Ti5S6 (space group P-3m1)
functional: r2SCAN+rVV10
G: 44 GPa
Young's modulus of elasticity: 111 GPa

Ba3MnSb2O6 (space group P-3m1)
functional: r2SCAN+U
G: 47.1 GPa
Young's modulus of elasticity: 117 GPa
Poisson ratio: 0.25
mass density: 6.35 g/cc
hydrostatic bulk modulus: 76.9 GPa
universal anisotropic index: 0.50

LaNi2PtB (space group Imma)
functional: r2SCAN
G: 53.5 GPa
Young's modulus of elasticity: 142 GPa
Poisson ratio: 0.33
mass density: 9.80 g/cc
hydrostatic bulk modulus: 137 GPa
universal anisotropic index: 0.19

RaCN2 (space group I4/mcm)
functional: r2SCAN
G: 25 GPa
Young's modulus of elasticity: 66 GPa

Ti3Zn2Al (space group P4/mmm)
functional: r2SCAN
G: 72.5 GPa
Young's modulus of elasticity: 180 GPa
Poisson ratio: 0.24
mass density: 5.34 g/cc
hydrostatic bulk modulus: 116 GPa
universal anisotropic index: 0.96

Ti2Ni-type Hf2Rh
functional: r2SCAN
G: 51.1 GPa
Young's modulus of elasticity: 138 GPa
Poisson ratio: 0.35
mass density: 13.1 g/cc
hydrostatic bulk modulus: 153 GPa
universal anisotropic index: 0.01

Ba3In2WO9 (space group Immm)
functional: r2SCAN
G: 77.0 GPa
Young's modulus of elasticity: 196 GPa
Poisson ratio: 0.27
mass density: 7.42 g/cc
hydrostatic bulk modulus: 142 GPa
universal anisotropic index: 0.00

Pd2PtAg (space group Cmmm)
functional: r2SCAN
G: 59.7 GPa
Young's modulus of elasticity: 162 GPa
Poisson ratio: 0.35
mass density: 13.9 g/cc
hydrostatic bulk modulus: 185 GPa
universal anisotropic index: 0.95

ScZrAl (space group P4/nmm)
functional: r2SCAN
G: 48.4 GPa
Young's modulus of elasticity: 122 GPa
Poisson ratio: 0.26
mass density: 4.30 g/cc
hydrostatic bulk modulus: 85.1 GPa
universal anisotropic index: 1.1

HoCo2Si2 (space group I4/mmm)
functional: r2SCAN+rVV10
G: 113 GPa
Young's modulus of elasticity: 276 GPa

Cr2Se3S (space group P3m1)
functional: r2SCAN+rVV10
G: 20.8 GPa
Young's modulus of elasticity: 53.0 GPa
Poisson ratio: 0.27
mass density: 5.30 g/cc
hydrostatic bulk modulus: 30.3 GPa
universal anisotropic index: 5.3

Zr2W4Al3C3 (space group C2/c)
functional: r2SCAN
G: 123 GPa
Young's modulus of elasticity: 308 GPa
Poisson ratio: 0.25
mass density: 10.1 g/cc
hydrostatic bulk modulus: 203 GPa
universal anisotropic index: 0.07

C32H28Co3N6O10 (space group P-1)
functional: r2SCAN+rVV10
G: 7.2 GPa
Young's modulus of elasticity: 19.6 GPa
Poisson ratio: 0.36
mass density: 1.80 g/cc
hydrostatic bulk modulus: 21.3 GPa
universal anisotropic index: 3.0

Ba2Au4Zn3In (space group P-4m2)
functional: r2SCAN
G: 13.6 GPa
Young's modulus of elasticity: 38.0 GPa
Poisson ratio: 0.40
mass density: 9.67 g/cc
hydrostatic bulk modulus: 63.6 GPa
universal anisotropic index: 2.6

HfOSe (space group P213)
functional: r2SCAN
G: 61 GPa
Young's modulus of elasticity: 161 GPa

C10H18O3 (space group P-1)
functional: r2SCAN+rVV10
G: 4.8 GPa
Young's modulus of elasticity: 12.7 GPa
Poisson ratio: 0.33
mass density: 1.30 g/cc
hydrostatic bulk modulus: 12.4 GPa
universal anisotropic index: 4.4

Ti4AlO2 (space group P63/mmc)
functional: r2SCAN
G: 122 GPa
Young's modulus of elasticity: 299 GPa

DyB2C2 (space group P4/mbm)
functional: r2SCAN
G: 135 GPa
Young's modulus of elasticity: 328 GPa
Poisson ratio: 0.21
mass density: 6.83 g/cc
hydrostatic bulk modulus: 167 GPa
universal anisotropic index: 0.91

MgPdAl2 (space group Cmcm)
functional: r2SCAN
G: 40.8 GPa
Young's modulus of elasticity: 107 GPa
Poisson ratio: 0.31
mass density: 4.48 g/cc
hydrostatic bulk modulus: 95.7 GPa
universal anisotropic index: 0.48

Pd2AsTe (space group P-6m2)
functional: r2SCAN
G: 20 GPa
Young's modulus of elasticity: 57 GPa

Sr4Hf3TiO12 (space group P-1)
functional: r2SCAN
G: 93.9 GPa
Young's modulus of elasticity: 238 GPa
Poisson ratio: 0.27
mass density: 7.07 g/cc
hydrostatic bulk modulus: 170 GPa
universal anisotropic index: 0.04

LaYSi (space group I4/mmm)
functional: r2SCAN
G: 35.8 GPa
Young's modulus of elasticity: 89.0 GPa
Poisson ratio: 0.24
mass density: 5.00 g/cc
hydrostatic bulk modulus: 57.5 GPa
universal anisotropic index: 0.26

Sr3Co2TaO9 (space group C2)
functional: r2SCAN+U
G: 75.5 GPa
Young's modulus of elasticity: 193 GPa
Poisson ratio: 0.28
mass density: 6.45 g/cc
hydrostatic bulk modulus: 143 GPa
universal anisotropic index: 0.39

Bi2Te3 (space group R3m)
functional: r2SCAN+rVV10
G: 15.6 GPa
Young's modulus of elasticity: 39.7 GPa
Poisson ratio: 0.27
mass density: 7.50 g/cc
hydrostatic bulk modulus: 27.8 GPa
universal anisotropic index: 0.38
lab value: Bi2Te3 (R-3m): shear modulus = 18 GPa (polycrystal, 300 K, resonant ultrasound), Young's modulus = 32 GPa, bulk modulus = 37.4 GPa (at room temperature); Bi2Te3 (tellurobismuthite, Bi2Te2S type, R-3m): density = 7.862 g/cm³ (298 K, X-ray diffraction)

La3Ni2Si4 (space group C2/m)
functional: r2SCAN
G: 50.3 GPa
Young's modulus of elasticity: 128 GPa
Poisson ratio: 0.27
mass density: 5.67 g/cc
hydrostatic bulk modulus: 92.8 GPa
universal anisotropic index: 0.09

Sc4AgGa2Al (space group R-3m)
functional: r2SCAN
G: 35.5 GPa
Young's modulus of elasticity: 93.5 GPa
Poisson ratio: 0.32
mass density: 4.91 g/cc
hydrostatic bulk modulus: 85.0 GPa
universal anisotropic index: 5.2

Na2Ca(SO4)2 (space group C2/c)
functional: r2SCAN
G: 29 GPa
Young's modulus of elasticity: 72 GPa

Bi2ScRhO6 (space group P21/c)
functional: r2SCAN
G: 71.0 GPa
Young's modulus of elasticity: 188 GPa
Poisson ratio: 0.32
mass density: 8.74 g/cc
hydrostatic bulk modulus: 178 GPa
universal anisotropic index: 0.25

Co2PdP (space group Cmcm)
functional: r2SCAN
G: 75.2 GPa
Young's modulus of elasticity: 200 GPa
Poisson ratio: 0.33
mass density: 8.94 g/cc
hydrostatic bulk modulus: 192 GPa
universal anisotropic index: 0.58

LaFeGa3 (space group Pm-3m)
functional: r2SCAN
G: 48.2 GPa
Young's modulus of elasticity: 120 GPa
Poisson ratio: 0.24
mass density: 6.81 g/cc
hydrostatic bulk modulus: 77.6 GPa
universal anisotropic index: 2.1

Mg3In4Te9 (space group C2)
functional: r2SCAN+rVV10
G: 14 GPa
Young's modulus of elasticity: 36 GPa

Sc2Pd4GeSi (space group Amm2)
functional: r2SCAN
G: 56.5 GPa
Young's modulus of elasticity: 150 GPa
Poisson ratio: 0.33
mass density: 7.88 g/cc
hydrostatic bulk modulus: 146 GPa
universal anisotropic index: 1.5